Crystal; Space group; Case; Theory; Result; observed
BaCo(SO₄)₂; P1̄; -; r2SCAN+U shifted to the HSE06 gap; "onset of direct absorption at 1 per μm 5.54 eV; theoretical onset above band gap 0.56 eV; onset of direct absorption at 10 per μm 6.18 eV; direct absorption at 589 nm 0.00 per μm; efficiency of an ideal solar cell 0.5 μm thick by direct absorption 0.0 %"; -
PbTbCuSe3; Pnma; -; DFT-r2SCAN; bulk modulus 52 GPa; -
HfTi₃; Pmmn; -; DFT-r2SCAN; "mean Bader charge (Hf) -0.70 e; mean Bader charge (Ti) 0.23 e"; -
MnCrWO₆; P1̄; -; r2SCAN+U shifted to the HSE06 gap; "refractive index at 589 nm (at 43° from c) 2.44; refractive index at 589 nm (at 11° from b) 2.80; refractive index at 589 nm (at 48° from c) 2.93"; -
CaMoO3; P21/c; -; r2SCAN+U; "elastic constant (C44) 110 GPa; elastic constant (C55) 83.9 GPa; elastic constant (C66) 67.1 GPa; elastic constant (C15) -17.2 GPa; elastic constant (C25) 6.2 GPa; elastic constant (C35) -0.3 GPa"; -
Ba₇Ir₁₂B₁₂; R3̄m; -; DFT-r2SCAN; volume 18.4 Å³ per atom; volume = 18.03 Å³/atom (diffraction)
Nb₅Te; Cmmm; -; DFT-r2SCAN; states at the Fermi level 0.62 per eV per atom; -
Ag₂Mg₂SeO₆; C2/m; -; DFT-HSE06; theoretical band gap 2.35 eV; -
post-perovskite calcium iridate; -; neutral missing O atom, site 8f at 0 0.37 0.55, O-rich; DFT-r2SCAN; "unrelaxed formation energy 4.01 eV; change of net moment 0.4 μB"; -
TbCd3; P63/mmc; -; DFT-r2SCAN; "electrons per atom (filled shells, Tb 5d) 3.0; band centre from the Fermi level (filled shells, Tb 5d) -1.64 eV; electrons per atom (filled shells, Cd 4d) 9.9; band centre from the Fermi level (filled shells, Cd 4d) -9.08 eV"; -
Fr₃NpF₆; C2/m; -; DFT-r2SCAN; "energy above hull 9 meV/atom; density 6.37 g/cm³; formation energy with spin-orbit coupling -3.311 eV/atom"; -
LaCoZn₃; Pm3̄m; -; WC; "density of states within about 0.2 eV of the Fermi level 0.770 states/eV per atom; largest spin moment on one atom 0.000 μB"; -